DFT results

Task: estimate the LAK result for NaIrS2 (space group P-3m1).
Answer: theoretical band gap E<sub>g</sub> 1.65 eV

Task: estimate the r2SCAN+U result for NaCoGaF6 (space group P-31c).
Answer: conduction-band effective mass 14.00 mₑ

Task: estimate the DFT-r2SCAN result for tetragonal Ti<sub>3</sub>TaRu<sub>4</sub> (space group I4/mmm, no. 139).
Answer: absolute value of the nuclear quadrupole coupling constant of ruthenium 1.32 MHz and highest Ru NQR frequency 0.395 MHz

Task: estimate the a hybrid's calculation of manganese's light (HSE06 ΔSCF on r2SCAN+U's structure, scaled to measurement) result for monoclinic Ba<sub>2</sub>ZnV<sub>2</sub>O<sub>8</sub> (space group P2<sub>1</sub>/c, no. 14).
Answer: Mn²⁺ photoluminescence (PL) energy 1.995 eV